Calculated properties

Compound; Space group; Case; Method; Remark; Result; lab value
BaCoO8Te2; C2/m; (100) surface, film thickness 8.5 Å; HSE06; -; largest spin moment on one atom 2.014 μB; -
Al2BiS4; P4/nnc; N_{S} center, growth conditions giving the lowest defect formation energy; r2SCAN with HSE06 band edges; further charges may be stable; "formation energy with Fermi level at valence band top (charge +1) 1.95 eV; formation energy with Fermi level at valence band top (charge -1) 3.55 eV"; -
Fe7O24P6; P-1; -; r2SCAN+U; -; "energy above hull 0.0 meV/atom; density 3.84 g/cm³"; -
NpOSe; P4/nmm; +0.8% uniaxial strain parallel to [100]; MACE-MPA-0 (machine-learned potential); -; volume 17.5 Å³/atom; unstrained NpOSe (P4/nmm): volume = 17.31 Å³/atom (100 K, diffraction)